Computed values

Task: estimate the HSE06 hybrid DFT result for Pb2CeCrO6 (P21/c).
Answer: calculated bandgap 1.18 eV

Q: What does r2SCAN meta-GGA give for LiNbO3-type magnesium titanate (-1% uniaxial strain along [11-20])?
A: The average volume per atom is 10.1 Å³ per atom.
As measured, unstrained MgTiO3 (R-3) has a volume of 10.25 Å³/atom (diffraction).

Task: estimate the r2SCAN meta-GGA result for Sc2PtCuAl4 intermetallic (No. 38).
Answer: real part of the dielectric function at 633 nm -2.6 and imaginary part of the dielectric function at 633 nm 23

Task: estimate the r²SCAN+U result for trititanium pentoxide (No. 36).
Answer: average QTAIM charge of Ti 2.17 e and average QTAIM charge of O -1.30 e

Q: What does HSE06 hybrid DFT give for a (010) slab of barium gold tin sulfide (BaAu2SnS4) (No. 23) (3.8 Å film)?
A: The γ_surf is 0.13 J m-2.

Q: What does r2SCAN meta-GGA give for TlTa3O6(SeO3)2 (P-3m1)?
A: The average QTAIM charge of Tl is 0.88 e, the average QTAIM charge of Ta is 3.07 e, the average QTAIM charge of Se is 2.08 e and the average QTAIM charge of O is -1.19 e.

Task: estimate the r2SCAN meta-GGA result for bismuth tungstate (No. 41).
Answer: average volume per atom 14.0 Å³ per atom
In experiments on Bi2WO6 (Pca21), the volume is 13.55 Å³/atom (diffraction).

Task: estimate the r²SCAN+rVV10 result for Rb2RhBr2Cl4 (I4/mmm).
Answer: V_zz(Br) 39.5 ×10²¹ V/m², EFG asymmetry parameter η at the Br site 0.00, magnitude of e²qQ/h at the Br site 295 MHz, highest Br NQR frequency 147 MHz, V_zz(Cl) 20.2 ×10²¹ V/m² and EFG asymmetry parameter η at the Cl site 0.14

Task: estimate the r2SCAN meta-GGA result for Hf2RuAu3 intermetallic (No. 99).
Answer: average imaginary part of the interband relative permittivity (800–2500 nm) 22

Q: What does M05-2X give for lithium cadmium indium selenide (LiCdInSe3) (No. 8)?
A: The calculated bandgap is 4.34 eV.

Task: estimate the r²SCAN+rVV10 with HSE06 band edges result for ZrO2(100) [P42/nmc] on top of Lu2SiO5(20-1) [C2/c].
Answer: hole barrier from ZrO2 into Lu2SiO5 -0.20 eV and electron barrier from Lu2SiO5 into ZrO2 -1.02 eV

Q: What does r2SCAN meta-GGA give for titanium(III) sulfide(131) surface (No. 12) (terminated by Ti2S3 over Ti2S3)?
A: The mean in-plane tensile surface stress is 1.0 N/m.

Task: estimate the r²SCAN with HSE06 band edges result for Li on Zn's site in orthorhombic ZnSiN2 (Pna21) (in the growth that favours it most) (remark: further charges may be stable).
Answer: midgap formation energy 0.67 eV

Q: What does r2SCAN meta-GGA give for WIr3Ga2 (P4/mmm)?
A: The electronic DOS at the Fermi energy is 0.34 per eV per atom.

Task: estimate the r²SCAN+U result for CsPb2CeCl8 (P2/m).
Answer: magnetization 0.028 T

Task: estimate the r2SCAN meta-GGA result for Mg2Rh2Ga intermetallic (No. 127).
Answer: CIELAB lightness L* 78, color coordinate a* -2, CIE b* 3 and CIELAB chroma C* 4